DFT results

1. C24H38N4NiO4P2S4 in P-1, triclinic: r2SCAN+rVV10 bulk modulus B0 12 GPa
2. Ag2CrO5 in C2/c, monoclinic: r2SCAN bulk modulus B0 62 GPa
3. Al2Hf2Ir2MnNi in P-4m2, tetragonal: r2SCAN bulk modulus B0 206 GPa
4. Nb3Si4Ti3 in Amm2, orthorhombic: r2SCAN bulk modulus B0 182 GPa
5. Li3Ti3SbTe4 in R3m: r2SCAN bulk modulus B0 43 GPa
6. magnesite (MgCO3) in R-3c: r2SCANh bulk modulus B0 119 GPa; vs measured: bulk modulus = 114 GPa (magnesite)
7. Al4TeSe2S in Pm: rVV10 bulk modulus B0 29 GPa
8. Ho5SiS5 in C2/m: r2SCAN bulk modulus B0 77 GPa
9. Al6BGaN8 in P-4m2, tetragonal: PET-OMat-S (machine-learned potential) bulk modulus B0 200 GPa
10. C12H18BaN8O10 in C2, monoclinic: r2SCAN+rVV10 bulk modulus B0 27 GPa
11. PS5TlZr in P-1, triclinic: r2SCAN+rVV10 bulk modulus B0 19 GPa
12. ScTc2 in Fd-3m, cubic: r2SCAN bulk modulus B0 198 GPa
13. La3OZn in Imma, orthorhombic: r2SCAN+rVV10 bulk modulus B0 68 GPa
14. In2Li3 in R-3m, rhombohedral: r2SCAN bulk modulus B0 34 GPa
15. GaNb14V in P4/mmm, tetragonal: r2SCAN bulk modulus B0 166 GPa
16. HgRh4Y3 in R-3m, rhombohedral: PBEsol bulk modulus B0 132 GPa
17. AuBaO2 in C2/m, monoclinic: r2SCAN bulk modulus B0 81 GPa
18. VCrRuAl in F-43m: r2SCAN bulk modulus B0 185 GPa
19. ErNb2Ru4Sc in P4/mmm, tetragonal: r2SCAN bulk modulus B0 198 GPa
20. 2H-cuprous chromite: r2SCAN+U+rVV10 bulk modulus B0 174 GPa; vs measured: CuCrO2 (R-3m): bulk modulus = 156.7 GPa (powder, high-pressure X-ray diffraction)
21. RaNiIO6 in P312: r2SCAN bulk modulus B0 94 GPa
22. CNNbTi in P2_1/m, monoclinic: PET-OMat-S (machine-learned potential) bulk modulus B0 271 GPa
23. As4Ba3In2 in C2/c, monoclinic: r2SCAN+rVV10 bulk modulus B0 41 GPa
24. AuNi5 in P4/mmm, tetragonal: PBEsol bulk modulus B0 213 GPa